{"compound": "C₆H₈CoO₄", "space_group": "C2/c, no. 15", "method": "r²SCAN+rVV10", "average volume per atom [Å^3/atom]": 8.9, "experiment": "volume 9.14 Å³/atom (120 K, diffraction)"}
{"compound": "Fe1 Pd1 Pt4(110) surface", "space_group": "P4/mmm, no. 123", "system": "5.8 Å thin film", "method": "HISS", "remark": "doubtful", "work function Φ [eV]": 5.17}
{"compound": "Al2 Ge1 O6 Zn1", "space_group": "P-6m2, no. 187", "method": "MS2", "remark": "doubtful: it includes the strain energy of another functional's geometry", "heat of formation [eV atom⁻¹]": -2.09}
{"compound": "C1 Fe2 Ge1 Th1", "space_group": "Cmcm, no. 63", "system": "double counting: fixed, bands: r2scan, kelvin: 600", "method": "r²SCAN+DMFT at 600 K with a fixed double counting", "share of the density of states projected onto magnetic ions at the poorer gap edge in dynamical mean-field theory (0 if there is no gap or a wide band sets it) [%]": 0.00}